First-principles data

SrNi2Si (space group Pmmn), double counting: fixed, kelvin: 600 | PBEsol+DMFT at 600 K with a fixed double counting, paramagnetic | gap in the paramagnetic DMFT spectral function 0.0 eV | DMFT mass enhancement 1/Z 1.2 | γ_DMFT per f.u. 4.1 mJ/(mol K²) | largest long-time local moment (z component, paramagnetic DMFT) 0.0 μ_B | largest unscreened (instantaneous) local moment along one axis within DMFT 0.94 μ_B
I₆TiV₂ (space group P-3m1, #164), u: 4.1, double counting: following, kelvin: 600 | PBEsol+DMFT at 600 K with U = 4.1 eV, paramagnetic | gap in the paramagnetic DMFT spectral function 0.8 eV | largest long-time local moment (z component, paramagnetic DMFT) 3.0 μ_B | largest unscreened (instantaneous) local moment along one axis within DMFT 3.13 μ_B
Co₂IrPd₂ (space group P6₃/mmc, #194), double counting: fixed, kelvin: 600 | PBEsol+DMFT at 600 K with a fixed double counting, paramagnetic | gap in the paramagnetic DMFT spectral function 0.0 eV | DMFT mass enhancement 1/Z 2.3 | γ_DMFT per f.u. 56.8 mJ/(mol K²) | largest long-time local moment (z component, paramagnetic DMFT) 1.1 μ_B | largest unscreened (instantaneous) local moment along one axis within DMFT 1.77 μ_B
LiMnSe₂ (space group I-42d, #122), double counting: fixed, kelvin: 600 | PBEsol+DMFT at 600 K with a fixed double counting, paramagnetic | gap in the paramagnetic DMFT spectral function 0.0 eV | largest long-time local moment (z component, paramagnetic DMFT) 3.8 μ_B | largest unscreened (instantaneous) local moment along one axis within DMFT 4.00 μ_B
AsMn₂NaS (space group P4mm, #99), double counting: following, kelvin: 600 | PBEsol+DMFT at 600 K, paramagnetic | gap in the paramagnetic DMFT spectral function 1.4 eV | largest long-time local moment (z component, paramagnetic DMFT) 4.6 μ_B | largest unscreened (instantaneous) local moment along one axis within DMFT 4.65 μ_B
CoNi₄Zr (space group F-43m, #216), double counting: fixed, kelvin: 600 | PBEsol+DMFT at 600 K with a fixed double counting, paramagnetic | gap in the paramagnetic DMFT spectral function 0.0 eV | largest long-time local moment (z component, paramagnetic DMFT) 1.6 μ_B | largest unscreened (instantaneous) local moment along one axis within DMFT 1.84 μ_B
full-Heusler Co₂GeMn, double counting: fixed, kelvin: 1200 | PBEsol+DMFT at 1200 K with a fixed double counting, paramagnetic | gap in the paramagnetic DMFT spectral function 0.0 eV | largest long-time local moment (z component, paramagnetic DMFT) 3.3 μ_B | largest unscreened (instantaneous) local moment along one axis within DMFT 3.47 μ_B; vs lab value: Co2GeMn (L21 Heusler, Fm-3m): band gap = 0 eV (metallic, no gap)
ReMn6Ir6 (space group I4/mmm), double counting: fixed, kelvin: 600 | PBEsol+DMFT at 600 K with a fixed double counting, paramagnetic | gap in the paramagnetic DMFT spectral function 0.0 eV | largest long-time local moment (z component, paramagnetic DMFT) 3.4 μ_B | largest unscreened (instantaneous) local moment along one axis within DMFT 3.60 μ_B
LuMn4Si2 (space group Cmmm), double counting: fixed, kelvin: 600 | PBEsol+DMFT at 600 K with a fixed double counting, paramagnetic | gap in the paramagnetic DMFT spectral function 0.0 eV | largest long-time local moment (z component, paramagnetic DMFT) 2.5 μ_B | largest unscreened (instantaneous) local moment along one axis within DMFT 3.00 μ_B
CuF₄Rb (space group I4/mcm, #140), double counting: following, kelvin: 600 | PBEsol+DMFT at 600 K, paramagnetic | gap in the paramagnetic DMFT spectral function 4.0 eV | largest long-time local moment (z component, paramagnetic DMFT) 1.8 μ_B | largest unscreened (instantaneous) local moment along one axis within DMFT 1.83 μ_B
LiCo5 (space group C2/m), double counting: fixed, kelvin: 600 | PBEsol+DMFT at 600 K with a fixed double counting, paramagnetic | gap in the paramagnetic DMFT spectral function 0.0 eV | DMFT mass enhancement 1/Z 3.3 | γ_DMFT per f.u. 226.3 mJ/(mol K²) | largest long-time local moment (z component, paramagnetic DMFT) 1.1 μ_B | largest unscreened (instantaneous) local moment along one axis within DMFT 1.69 μ_B
Ga₂Mn₄Pt₅ (space group P4mm, #99), double counting: fixed, kelvin: 600 | PBEsol+DMFT at 600 K with a fixed double counting, paramagnetic | gap in the paramagnetic DMFT spectral function 0.0 eV | largest long-time local moment (z component, paramagnetic DMFT) 3.9 μ_B | largest unscreened (instantaneous) local moment along one axis within DMFT 4.04 μ_B
LaMn2Si2 (space group I4/mmm), double counting: fixed, kelvin: 600 | PBEsol+DMFT at 600 K with a fixed double counting, paramagnetic | gap in the paramagnetic DMFT spectral function 0.0 eV | largest long-time local moment (z component, paramagnetic DMFT) 3.0 μ_B | largest unscreened (instantaneous) local moment along one axis within DMFT 3.33 μ_B
CaCu5-type Co₅Y, double counting: fixed, kelvin: 1200 | PBEsol+DMFT at 1200 K with a fixed double counting, paramagnetic | gap in the paramagnetic DMFT spectral function 0.0 eV | DMFT mass enhancement 1/Z 2.04 | γ_DMFT per f.u. 79.7 mJ/(mol K²) | largest long-time local moment (z component, paramagnetic DMFT) 0.98 μ_B | largest unscreened (instantaneous) local moment along one axis within DMFT 1.61 μ_B
Heusler Fe₂SbTi, double counting: fixed, kelvin: 600 | PBEsol+DMFT at 600 K with a fixed double counting, paramagnetic | gap in the paramagnetic DMFT spectral function 0.0 eV | DMFT mass enhancement 1/Z 2.6 | γ_DMFT per f.u. 55.1 mJ/(mol K²) | largest long-time local moment (z component, paramagnetic DMFT) 0.8 μ_B | largest unscreened (instantaneous) local moment along one axis within DMFT 1.81 μ_B
Cr₂MnO₆ (space group P4₂/mnm, #136), double counting: following, kelvin: 600 | PBEsol+DMFT at 600 K, paramagnetic | gap in the paramagnetic DMFT spectral function 0.0 eV | largest long-time local moment (z component, paramagnetic DMFT) 2.8 μ_B | largest unscreened (instantaneous) local moment along one axis within DMFT 3.06 μ_B
CaInMnO₄ (space group C2, #5), double counting: following, kelvin: 600 | PBEsol+DMFT at 600 K, paramagnetic | gap in the paramagnetic DMFT spectral function 1.8 eV | largest long-time local moment (z component, paramagnetic DMFT) 3.9 μ_B | largest unscreened (instantaneous) local moment along one axis within DMFT 4.00 μ_B
LaNiO₃ (space group R-3c, #167), double counting: following, kelvin: 600 | PBEsol+DMFT at 600 K with no U on the anions, paramagnetic | gap in the paramagnetic DMFT spectral function 0.2 eV | largest long-time local moment (z component, paramagnetic DMFT) 1.3 μ_B | largest unscreened (instantaneous) local moment along one axis within DMFT 1.60 μ_B; vs lab value: LaNiO3 (R-3c): band gap = 0 eV (a metal, no gap)
CrKTe₂ (space group R-3m, #166), double counting: following, kelvin: 600 | PBEsol+DMFT at 600 K, paramagnetic | gap in the paramagnetic DMFT spectral function 0.6 eV | largest long-time local moment (z component, paramagnetic DMFT) 3.4 μ_B | largest unscreened (instantaneous) local moment along one axis within DMFT 3.63 μ_B
Co₂Ni₄Sn₃Ti₃ (space group P-3m1, #164), double counting: fixed, kelvin: 600 | PBEsol+DMFT at 600 K with a fixed double counting, paramagnetic | gap in the paramagnetic DMFT spectral function 0.0 eV | DMFT mass enhancement 1/Z 1.5 | γ_DMFT per f.u. 34.1 mJ/(mol K²) | largest long-time local moment (z component, paramagnetic DMFT) 0.5 μ_B | largest unscreened (instantaneous) local moment along one axis within DMFT 1.64 μ_B
CoFeGeTi (space group R-3m, #166), double counting: fixed, kelvin: 600 | PBEsol+DMFT at 600 K with a fixed double counting, paramagnetic | gap in the paramagnetic DMFT spectral function 0.0 eV | DMFT mass enhancement 1/Z 1.9 | γ_DMFT per f.u. 29.6 mJ/(mol K²) | largest long-time local moment (z component, paramagnetic DMFT) 0.5 μ_B | largest unscreened (instantaneous) local moment along one axis within DMFT 1.71 μ_B
AsMnRu (space group P-62m, #189) | PBEsol+DMFT at 600 K with a fixed double counting, paramagnetic | gap in the paramagnetic DMFT spectral function 0.0 eV | largest unscreened (instantaneous) local moment along one axis within DMFT 3.72 μ_B | largest long-time local moment (z component, paramagnetic DMFT) 3.6 μ_B
Mn₂Ti Laves phase, double counting: fixed, kelvin: 600 | PBEsol+DMFT at 600 K with a fixed double counting, paramagnetic | gap in the paramagnetic DMFT spectral function 0.0 eV | DMFT mass enhancement 1/Z 2.0 | γ_DMFT per f.u. 25.8 mJ/(mol K²) | largest long-time local moment (z component, paramagnetic DMFT) 1.0 μ_B | largest unscreened (instantaneous) local moment along one axis within DMFT 2.33 μ_B
Cr₃Li₂Ni₉P₇ (space group P-6, #174), double counting: fixed, kelvin: 600 | PBEsol+DMFT at 600 K with a fixed double counting, paramagnetic | gap in the paramagnetic DMFT spectral function 0.0 eV | DMFT mass enhancement 1/Z 1.7 | γ_DMFT per f.u. 42.7 mJ/(mol K²) | largest long-time local moment (z component, paramagnetic DMFT) 0.9 μ_B | largest unscreened (instantaneous) local moment along one axis within DMFT 2.19 μ_B
HSnTi₃ (space group Pm-3m, #221), double counting: fixed, kelvin: 600 | PBEsol+DMFT at 600 K with a fixed double counting, paramagnetic | gap in the paramagnetic DMFT spectral function 0.0 eV | DMFT mass enhancement 1/Z 1.3 | γ_DMFT per f.u. 22.7 mJ/(mol K²) | largest long-time local moment (z component, paramagnetic DMFT) 0.3 μ_B | largest unscreened (instantaneous) local moment along one axis within DMFT 1.66 μ_B
Fe₃O₄ (space group I4₁/amd, #141), double counting: following, kelvin: 600 | PBEsol+DMFT at 600 K, paramagnetic (remark: probably too wide) | gap in the paramagnetic DMFT spectral function 3.5 eV
As₂LaMn₂ (space group I4/mmm, #139), double counting: fixed, kelvin: 600 | PBEsol+DMFT at 600 K with a fixed double counting, paramagnetic | gap in the paramagnetic DMFT spectral function 0.0 eV | largest long-time local moment (z component, paramagnetic DMFT) 3.4 μ_B | largest unscreened (instantaneous) local moment along one axis within DMFT 3.62 μ_B
K₃O₃Rh (space group P-1, #2), double counting: following, kelvin: 1200 | PBEsol+DMFT at 1200 K, paramagnetic | gap in the paramagnetic DMFT spectral function 0.4 eV | largest long-time local moment (z component, paramagnetic DMFT) 1.7 μ_B | largest unscreened (instantaneous) local moment along one axis within DMFT 1.96 μ_B
Co₅Ga₃ (space group P4/mmm, #123), double counting: fixed, kelvin: 300 | PBEsol+DMFT at 300 K with a fixed double counting, paramagnetic | gap in the paramagnetic DMFT spectral function 0.0 eV | DMFT mass enhancement 1/Z 3.1 | γ_DMFT per f.u. 146.7 mJ/(mol K²) | largest long-time local moment (z component, paramagnetic DMFT) 0.7 μ_B | largest unscreened (instantaneous) local moment along one axis within DMFT 1.56 μ_B
Co₅In₆Rb (space group P6/mmm, #191), double counting: fixed, kelvin: 600 | PBEsol+DMFT at 600 K with a fixed double counting, paramagnetic | gap in the paramagnetic DMFT spectral function 0.0 eV | DMFT mass enhancement 1/Z 2.7 | γ_DMFT per f.u. 88.1 mJ/(mol K²) | largest long-time local moment (z component, paramagnetic DMFT) 1.2 μ_B | largest unscreened (instantaneous) local moment along one axis within DMFT 1.74 μ_B
CoFO₃P (space group P6₃mc, #186), double counting: following, kelvin: 600 | PBEsol+DMFT at 600 K, paramagnetic | gap in the paramagnetic DMFT spectral function 5.7 eV | largest long-time local moment (z component, paramagnetic DMFT) 2.9 μ_B | largest unscreened (instantaneous) local moment along one axis within DMFT 2.91 μ_B
fluorite-type NiSi₂, double counting: fixed, kelvin: 600 | PBEsol+DMFT at 600 K with a fixed double counting, paramagnetic | gap in the paramagnetic DMFT spectral function 0.0 eV | DMFT mass enhancement 1/Z 1.1 | γ_DMFT per f.u. 2.1 mJ/(mol K²) | largest long-time local moment (z component, paramagnetic DMFT) 0.0 μ_B | largest unscreened (instantaneous) local moment along one axis within DMFT 0.98 μ_B